DFT results

[r²SCAN+rVV10] C14H9Cl3N2 (P-1, triclinic): energy above the ground-state hull = 308 meV per atom, atomization energy per atom = 5.13 eV per atom, ρ_calc = 1.67 g cm⁻³
[r²SCAN+rVV10] ordered ThSb0.5As0.25P0.25 (P2/m, monoclinic): electronic DOS at the Fermi energy = 0.41 per eV per atom
[r2SCAN meta-GGA] Ag3Pd12Mn (P4/mmm, tetragonal), neutral missing palladium atom (V_Pd), Wyckoff position 1d at (0.5, 0.5, 0.5), in the Pd-rich limit: unrelaxed defect formation energy = 1.21 eV, total moment difference (final − initial) = -0.8 μB
[HSE06+D3(BJ)] 1T-NbTe2, [11-20] axis strained uniaxially by +1.5%: average volume per atom = 24.1 Å3/atom; vs expt.: unstrained NbTe2 (C2/m): volume = 26.20 Å³/atom (diffraction)
[r2SCAN meta-GGA] Mg3Si2As4 (C2/c, monoclinic): bulk modulus B = 58 GPa
[r2SCAN meta-GGA] CmO(OH) (P21/m, monoclinic): spacing between the uppermost valence band and the next one of like spin = 0.09 eV
[r²SCAN+rVV10] MoSbS4 (P21/c, monoclinic): formation energy from the elements = -0.58 eV per atom
[r2SCAN meta-GGA] Pt3Sc2Sr (P4/mmm, tetragonal): N(E_F) with SOC = 0.56 per eV per atom
[r²SCAN+U+rVV10] CoCs2I4 (Pnma, orthorhombic): m*_DOS (electrons) = 11 m_0, effective conduction band density of states (300 K) = 9.3e+20 per cm³, energy separation to the next conduction band of the same spin = 0.00 eV, m_h = 12 m_0, density of states effective mass of holes = 8.5 m_0, hole effective density of states (Nv) at 300 K = 6.2e+20 per cm³
[r2SCAN meta-GGA] Pb2SrB3P3O15 (C2, monoclinic): PbBPO5–SrBPO5 mixing energy (P3221 endmembers as reference) = 0.096 meV per atom
[PBEsol+DMFT] Ga2Co3V (Cmmm, orthorhombic): largest persistent d-electron local moment in the paramagnet = 0.402 μB, maximum equal-time d-shell moment = 1.841 μB, quasiparticle mass enhancement = 1.650
[r²SCAN+rVV10 with HSE06 band edges] P-3m1 CaI2(0001) on R-3 Ba2BiSbO6(10-11): valence-band edge of CaI2 above that of Ba2BiSbO6 = -3.01 eV, conduction-band edge of CaI2 above that of Ba2BiSbO6 = -1.43 eV
[DFT-LDA] SnSc2MgO6 (R3, rhombohedral), 4 GPa: computed minimum direct energy gap = 4.084 eV
[r²SCAN+rVV10] CsRb(NH2)2 (Pm): mean Cs Bader volume = 36.2 Å^3, mean Rb Bader volume = 28.9 Å^3, mean N Bader volume = 21.4 Å^3, mean H Bader volume = 4.8 Å^3
[r2SCAN meta-GGA] Ag2TeO4 (C2/m): mean Ag Bader volume = 17.4 Å^3, mean Te Bader volume = 9.3 Å^3, mean O Bader volume = 12.6 Å^3
[r²SCAN+U] Ti2Fe4O9 (Cc, monoclinic): magnetization M = 0.00 μB/atom
[r²SCAN+rVV10] Ni3As2 (P-6m2, hexagonal): ρ_calc = 8.29 g cm⁻³, atomization energy per atom = 4.32 eV per atom, density of states at the Fermi energy = 0.679 per eV per atom; vs expt.: Ni3As2 (tetragonal): density = 7.86 g/cm³ (273 K)
[r2SCAN meta-GGA] AuPd3Ca2Sb4 (P-4m2, tetragonal): electronic DOS at the Fermi energy = 0.32 per eV per atom
[HSE06 hybrid DFT] Y3La3CaSe8 (R-3m, rhombohedral): computed E_g = 0.00 eV
[r²SCAN with HSE06 band edges] LiVO5Te (P212121, orthorhombic), substitutional cobalt impurity at the lithium site (Co_Li), growth conditions giving the lowest defect formation energy (remark: further charges may be stable): E_f(q = +4, E_F = E_VBM) = -5.31 eV, E_f(q = +3, E_F = E_VBM) = -4.06 eV, E_f(q = +2, E_F = E_VBM) = -3.21 eV, E_f(q = +1, E_F = E_VBM) = -2.19 eV, E_f(q = 0, E_F = E_VBM) = 0.54 eV
[r²SCAN+rVV10] SnSr2Se4 (Ama2, orthorhombic): computed E_g = 2.43 eV
[r2SCAN meta-GGA] Sn2Ag3Ca2 (C2/m, monoclinic): absorption cross section per particle volume (C_abs/V) for a small sphere immersed in water, 400 to 700 nm = 19 μm²/μm³, absorption cross section per particle volume (C_abs/V) for a small sphere immersed in water, 700 to 1350 nm = 5.2 μm²/μm³
[a learned potential] a-As31Ga8Se61: volumetric mass density = 4.341 g cm⁻³, atomic density (N) = 33.965 atoms/nm³, average CN = 2.516
[r2SCAN meta-GGA] GeMoO4 (C2/m, monoclinic), (001) slab: work function = 5.15 eV
[HSE06 with r²SCAN's spin-orbit shift] monolayer In2Se3-oct stacked on monolayer PtSe2: computed band gap E_g of PtSe2 = 1.741 eV, computed band gap E_g of In2Se3-oct = 1.504 eV
[r²SCAN with HSE06 band edges] SrHfSi3O9 (P-6c2), Al on Si's site (remark: further charges may be stable): PL band width W(300 K) for electron capture by the 0 state = 0.80 eV
[PET-OMat-S (machine-learned potential)] RhNi5Cu4 (P4/mmm): c44 = 116.3 GPa, Poisson's ratio from the Hill-averaged bulk and shear moduli = 0.319, polycrystalline longitudinal sound velocity = 5.485 km s⁻¹, polycrystalline transverse sound velocity = 2.829 km s⁻¹, Debye temperature from elastic wave velocities = 417.7 K
[r2SCAN meta-GGA] Zn9Cu2Sc3 (Immm, orthorhombic): computed E_g = 0.00 eV
[DFT (PBEsol)] AuTi2B2 (Cmmm, orthorhombic): lowest q = 0 optical phonon frequency ν_opt (minus sign if imaginary) = 129.3 1/cm
[r²SCAN+rVV10] SrSb2O4 (C2/m, monoclinic): phonon contribution to the Helmholtz free energy (T = 50 K) = 54 meV per atom, phonon contribution to the Helmholtz free energy (T = 100 K) = 51 meV per atom, phonon contribution to the Helmholtz free energy (T = 200 K) = 38 meV per atom, phonon contribution to the Helmholtz free energy (T = 298 K) = 15 meV per atom, phonon contribution to the Helmholtz free energy (T = 600 K) = -91 meV per atom, phonon contribution to the Helmholtz free energy (T = 1000 K) = -289 meV per atom
[r2SCAN meta-GGA] AgLa3SiS7 (P63, hexagonal), (11-20) slab, a half-occupied layer of Ag2Si2S2 termination above S: computed surface electronic gap = 1.87 eV
[r2SCAN meta-GGA] Al2Co2Si (P-3m1, trigonal): λ = 0.24, relative contribution of the three lowest phonon branches to λ = 29 %, superconducting T_c = 0.00 K, superconducting critical temperature T_c (anisotropic calculation) = 0.00 K, Sommerfeld constant γ including the electron-phonon factor (1 + λ) = 8.5 mJ/(K² mol of formula units), density of states at the Fermi level for both spins = 0.58 per eV per atom